Computed values

Task: estimate the HSE06 hybrid DFT result for lithium disilicate in Pbcn.
Answer: calculated band gap E$_{g}$ 7.27 eV

Q: What does r2SCANh give for half-Heusler LiMgP in F$\bar{4}$3m?
A: The calculated band gap E$_{g}$ is 2.35 eV.
Experimentally, it has an optical gap of 2.43 eV (taken as a direct gap, at an unstated temperature).

Task: estimate the r2SCAN meta-GGA result for Mn$_{5}$FeGe$_{3}$ in P6$_{3}$/mcm.
Answer: calculated band gap E$_{g}$ 0.00 eV

Task: estimate the DFT-LDA result for carbon dioxide in Pbcn (under 8 GPa).
Answer: calculated band gap E$_{g}$ 6.30 eV

Q: What does an optimally tuned hybrid with spin-orbit coupling give for AcZrO2N in Pnma?
A: The calculated band gap E$_{g}$ is 2.53 eV.

Task: estimate the HSE06 hybrid DFT result for a random alloy of Cu$_{2}$ZnSi$_{0.75}$Sn$_{0.25}$S$_{4}$ in Pmn2$_{1}$.
Answer: calculated band gap E$_{g}$ 2.07 eV

Task: estimate the TPSS result for Ta3W in Immm.
Answer: calculated band gap E$_{g}$ 0.00 eV

Task: estimate the HSE06 hybrid DFT result for sodium indate in R3m.
Answer: calculated band gap E$_{g}$ 3.43 eV
As measured, NaInO2 (R-3m) has a band gap of 3.85 eV (powder, diffuse reflectance).

Q: What does HSE06 hybrid DFT give for Ba$_{3}$Mn$_{4}$Zn$_{3}$As$_{4}$Te$_{4}$ in I$\bar{4}$m2?
A: The calculated band gap E$_{g}$ is 1.20 eV.

Q: What does HLE16 give for Cs$_{2}$TlSb(1 0 0) in Imm2 (13.8 Å slab)?
A: The calculated band gap E$_{g}$ is 0.81 eV.

Task: estimate the HSE06 hybrid DFT result for BaMnAgAs$_{2}$ in I$\bar{4}$m2.
Answer: calculated band gap E$_{g}$ 0.00 eV

Task: estimate the HSE06 hybrid DFT result for a (001) film of IrGeSe (~14 Å thick, indexed on the ordered crystal's axes, outermost Se replaced by Te).
Answer: calculated band gap E$_{g}$ 0.00 eV

Q: What does r2SCAN meta-GGA give for Sc$_{6}$Pt$_{5}$Ge in P2/m?
A: The calculated band gap E$_{g}$ is 0.00 eV.

Q: What does r2SCAN meta-GGA give for Hf$_{3}$GaC$_{2}$ in P6$_{3}$/mmc?
A: The calculated band gap E$_{g}$ is 0.00 eV.

Q: What does r2SCAN meta-GGA give for YCrCoSi$_{2}$ in P4/nmm?
A: The calculated band gap E$_{g}$ is 0.00 eV.

Task: estimate the HISS result for Zr$_{3}$Ti$_{3}$Ge$_{2}$Sb in P$\bar{6}$2m.
Answer: calculated band gap E$_{g}$ 0.00 eV